First-principles data

[DFT-HSE06] trigonal Cs2 In2 O7 Sb2 (#164): calculated band gap = 4.4 eV
[DFT-r2SCAN] hexagonal Ca-Ag-Pb compound Ca2Ag3Pb (#191): bulk modulus = 47 GPa
[r2SCAN+rVV10] hexagonal Ge1 Nb3 S6 (#193): magnetic moment = 0.0 μB/atom
[DFT-PBEsol] tetragonal Ir-Ag-Cu compound IrAgCu2 (#123): density of states within about 0.2 eV of the Fermi level = 0.589 states/eV per atom, mean Fermi velocity = 5.025 10⁵ m/s, elastic constant C11 = 346.5 GPa, elastic constant C12 = 56.43 GPa, elastic constant C13 = 182.7 GPa, elastic constant C33 = 282.5 GPa
[DFT-r2SCAN] hexagonal vanadium mononitride (VN) (#194): density = 6.37 g/cm³, energy above competing phases = 40 meV/atom, cohesive energy = 6.04 eV/atom, states at Fermi level = 0.24 per eV per atom [expt.: VN (NaCl type, Fm-3m): cohesive energy = 6.395 eV per atom; VN (cubic, Fm-3m): density = 6.08 g/cm³]
[DFT-r2SCAN] orthorhombic cesium beryllium gold sulfide CsBeAuS2 (#67): magnetic moment = 0.0 μB/atom
[SCAN] trigonal zinc silicon nitride (ZnSiN2) (#156), P = 4.5 GPa: calculated band gap = 1.3 eV
[r2SCANh] orthorhombic titania (TiO2) (#64): magnetic moment = 0.0 μB/atom
[DFT-r2SCAN] tetragonal thallium antimonide Tl2Sb (#139): volume = 31 Å³/atom
[MS2] rock-salt HfC (Fm-3m): density of states within about 0.2 eV of the Fermi level = 0.132 states/eV per atom
[r2SCAN+rVV10] monoclinic Br1 Cl2 Ge1 K1 (#11): formation energy = -1.4 eV/atom
[PET-OMat-S+D3(BJ) (machine-learned potential)] rock-salt barium sulphide (#225), +1.6% equibiaxial strain in (001): volume = 33 Å³/atom [expt.: unstrained BaS (Fm-3m): volume = 32.58 Å³/atom (diffraction)]
[DFT-PBE] Cs3LiBSe4 (P-1): density = 3.58 g/cm³, energy above competing phases = 20 meV/atom, cohesive energy = 3.21 eV/atom
[DFT-PBEsol] rhombohedral Ti-Ta-Al compound Ti3Ta3Al2 (#155): elastic constant C33 = 196.6 GPa, elastic constant C44 = 73.30 GPa, Poisson's ratio (Hill average) = 0.339, longitudinal speed of sound in a polycrystal = 4.897 km/s, transverse speed of sound in a polycrystal = 2.417 km/s, elastic Debye temperature = 316.8 K
[r2SCAN+rVV10] tetragonal H1 Na1 Te2 V2 (#123): volume = 21 Å³/atom
[DFT-r2SCAN] monoclinic sodium lithium niobium fluoride Na2LiNbF6 (#14): density = 3.58 g/cm³, energy above competing phases = 82 meV/atom, cohesive energy = 4.56 eV/atom
[DFT-r2SCAN] La2InSn2 (P4/mbm): energy above competing phases = 25 meV/atom, states at Fermi level = 0.55 per eV per atom
[DFT-HSE06] trigonal Al1 H1 Se1 (#156): calculated band gap = 4.0 eV
[r2SCAN+U] orthorhombic beryllium manganese aluminum oxide BeMnAl2O6 (#31): density = 4.13 g/cm³, energy above competing phases = 26 meV/atom
[DFT-HSE06] hexagonal Ge1 Si1 (#187), -2.4% equibiaxial strain in (10-10): calculated smallest direct gap = 0.846 eV
[MACE-MPA-0 (machine-learned potential)] β-PdCu: bulk modulus = 144 GPa
[Boltzmann equation in PET-MAD, on a structure that the potential relaxed and DFT didn't] monoclinic sodium silver tin oxide Na3AgSn2O6 (#12), temperature: 300: share of the lattice thermal conductivity that is tunnelling between modes at 300 K by the Boltzmann equation in a learned potential = 7 %, share of the heat-carrying phonons' scattering that is by four-phonon collisions at 300 K by the Boltzmann equation in a learned potential = 8 %, free path beyond which half of the heat is carried at 300 K by the Boltzmann equation in a learned potential = 12.9 nm
[VASP (PBEsol with hybrid band edges)] ZnSe (dopant: Li, doping density: 10^17.5/cm³, growth: 1000 °C at anion share 1): log10 of the holes per cm³ = 17.04, supersaturation = -0.769 eV
[DFT-HSE06] Mg3ZnO4 (P4/mmm), -2.4% biaxial strain in the (001) plane: calculated smallest direct gap = 5.476 eV
[rev-vdW-DF2] AlIBr4 (C2/m): volume = 37 Å³/atom
[GW (G₀W₀@PBE)] rock-salt calcium telluride, P = 2 GPa: calculated smallest direct gap = 3.854 eV
[GFN1-xTB (tight binding)] ZB indium(III) phosphide, -1.5% uniaxial deformation along [001]: volume = 27 Å³/atom [expt.: unstrained InP (F-43m): volume = 25.03 Å³/atom (diffraction)]
[DFT-r2SCAN] ZrNbAl (P4/nmm): magnetic moment = 0.0 μB/atom
[DFT-PBE] tetragonal Mg1 Nd2 O2 Se2 (#137) (remark: 4f moments left out): magnetic moment = 0.0 μB/atom
[r2SCAN+U] tetragonal potassium vanadium oxide K2V4O9 (#82): magnetic moment = 0.0 μB/atom
[DFT (LDA)] trigonal C2 Si1 Ta1 (#156): density of states within about 0.2 eV of the Fermi level = 0.498 states/eV per atom, mean Fermi velocity = 3.316 10⁵ m/s
[DFT-PBE] dolomite (CaMgC2O6): volume = 11 Å³/atom [expt.: volume = 10.69 Å³/atom (diffraction)]